We ran r2SCAN+U on ZnMnAsO6 (P-31c) (remark: without LO-TO splitting) and found that its ω_max(Γ) is 702 1/cm.

We ran HSE06+D3(BJ) on C₈H₆Se₂ (P2₁/c) (using the C₈H₆S₂ cell parameters) (remark: without LO-TO splitting) and found that its ω_max(Γ) is 3276 1/cm.

We ran EAM (force field) on PtAg8 (I4/mmm) (remark: without LO-TO splitting) and found that its ω_max(Γ) is 164 1/cm.

When Rh₂PtNiAl₄ (R-3m) is calculated with r²SCAN (remark: without LO-TO splitting), the ω_max(Γ) is 337 1/cm.

We ran r²SCAN on calcium gallate (Pna2₁) (remark: without LO-TO splitting) and found that its ω_max(Γ) is 764 1/cm.

We ran PBEsol on ZrRu₂In (Fm-3m) (remark: without LO-TO splitting) and found that its ω_max(Γ) is 189 1/cm.

We ran PBEsol on Sc2AsO2 (I4/mmm) (remark: without LO-TO splitting) and found that its ω_max(Γ) is 630 1/cm.

When Cd₅S₃Se₂ (I-4m2) (+1% strain applied along the [001] axis) is calculated with PBEsol (remark: without LO-TO splitting), the ω_max(Γ) is 279 1/cm.

We ran PBEsol on Li₂TaNbO₆ (Amm2) ((001) biaxial strain, ε = +1%) (remark: without LO-TO splitting) and found that its ω_max(Γ) is 873 1/cm.

We ran PBEsol on Ga₂At₃ (I4₁/amd) ((110)-plane biaxial strain: +1.5%, cell clamped out of plane) (remark: without LO-TO splitting) and found that its ω_max(Γ) is 116 1/cm.

When Sn₃Te₂Se (R32) is calculated with HISS (remark: without LO-TO splitting), the ω_max(Γ) is 100 1/cm.

We ran r²SCAN on HoPdBi (F-43m) (remark: without LO-TO splitting) and found that its ω_max(Γ) is 139 1/cm.

When YSc4AlN6 (C2/m) is calculated with PBEsol (remark: without LO-TO splitting), the ω_max(Γ) is 646 1/cm.

We ran LDA on P₂Te₅ (Fdd2) (remark: without LO-TO splitting) and found that its ω_max(Γ) is 303 1/cm.

We ran HSE06+D3(BJ) on C14H10N2 (P21/c) (remark: without LO-TO splitting) and found that its ω_max(Γ) is 3620 1/cm.

When Cd4HgS5 (R-3m) is calculated with MACE-MPA-0 (machine-learned potential) (remark: without LO-TO splitting), the ω_max(Γ) is 249 1/cm.

When Sr₃Mn₂NbO₉ (P-3m1) is calculated with r2SCAN+U (remark: has imaginary modes; without LO-TO splitting), the ω_max(Γ) is 846 1/cm.

When SrCu₂O₂ (I4₁/amd) (+2% strain applied along the [001] axis) is calculated with PBEsol (remark: without LO-TO splitting), the ω_max(Γ) is 595 1/cm.

We ran PET-MAD-S 1.6 (machine-learned potential) on MgCd₃Zn₂O₆ (P3m1) (remark: without LO-TO splitting) and found that its ω_max(Γ) is 616 1/cm.

When B19 TiPt ([100]–[010] shear strain: +3.38%) is calculated with PET-OMat-S (machine-learned potential) (remark: without LO-TO splitting), the ω_max(Γ) is 239 1/cm.

We ran LDA on CaAl2C2 (P-3m1) (remark: without LO-TO splitting) and found that its ω_max(Γ) is 611 1/cm.

When anatase titanium dioxide (I4₁/amd) is calculated with r2SCAN+D3(BJ)-ATM (remark: without LO-TO splitting), the ω_max(Γ) is 635 1/cm. Experimentally, it has a highest zone-centre phonon of 639 cm⁻¹ (anatase, powder, Raman).

When Hg₃SeS₂ (Cc) is calculated with r2SCAN+rVV10 (remark: without LO-TO splitting), the ω_max(Γ) is 279 1/cm.

We ran PBEsol on RbBiSTe (R3m) (remark: without LO-TO splitting) and found that its ω_max(Γ) is 205 1/cm.